Simulation summary

We ran r²SCAN+rVV10 on GdRhBr6 (gadolinium rhodium bromide) in C2 and found that its magnetisation is 0.34 T.

We ran r²SCAN+U on Na6NiF8 (sodium nickel fluoride) in Fm-3m and found that its magnetisation is 0.12 T.

When intermetallic NbVFe4 in F-43m is calculated with r2SCAN meta-GGA, the magnetisation is 0.81 T and the spin polarisation at Fermi level is -18 %.

When MgMn5O8 (magnesium manganese oxide) in I-4m2 is calculated with r²SCAN+U, the magnetisation is 0.37 T.

We ran r2SCAN meta-GGA on Na3TlF7 (sodium thallium fluoride) in Cm and found that its magnetisation is 0.078 T and its spin polarisation at Fermi level is -100 %.

When intermetallic TiAu4In in Pmmm is calculated with r2SCAN meta-GGA, the magnetisation is 0.088 T and the spin polarisation at Fermi level is 29 %.

When intermetallic ZrTi5Co6 in Cmmm is calculated with r2SCAN meta-GGA, the magnetisation is 0.38 T and the spin polarisation at Fermi level is 61 %.

When BiMg2HfO6 (bismuth magnesium hafnium oxide) in R3 is calculated with r2SCAN meta-GGA, the magnetisation is 0.097 T.

We ran r2SCAN meta-GGA on intermetallic Fe2RhSn in F-43m and found that its magnetisation is 1.15 T and its spin polarisation at Fermi level is -35 %.

When intermetallic CoPd2Pt in P4mm is calculated with r2SCAN meta-GGA, the magnetisation is 0.63 T and the spin polarisation at Fermi level is -60 %.

When PuNiP (plutonium nickel phosphide) in P63/mmc is calculated with r2SCAN meta-GGA, the magnetisation is 1.13 T and the spin polarisation at Fermi level is 75 %.

We ran r2SCAN meta-GGA on KMn(CN)3 in P21/c and found that its magnetisation is 0.19 T.

When GdCo9Si4 in I4/mcm is calculated with r2SCAN meta-GGA, the magnetisation is 1.18 T and the spin polarisation at Fermi level is 52 %. As measured, it has a saturation moment per atom of 0.3581 μB (polycrystal, 3 K, SQUID magnetometry).

We ran r2SCAN meta-GGA on Ag2CuAlS4 (silver copper aluminum sulfide) in I-4 and found that its magnetisation is 0.034 T and its spin polarisation at Fermi level is 16 %.

When K2TaBr6 (potassium tantalum bromide) in P21/c is calculated with r²SCAN+rVV10, the magnetisation is 0.042 T.

We ran r2SCAN meta-GGA on GdTiO3 in Pnma and found that its magnetisation is 1.19 T. In the lab, GdTiO3 (Pnma) shows a saturation moment per atom of 1.16 μB (at high field, magnetization).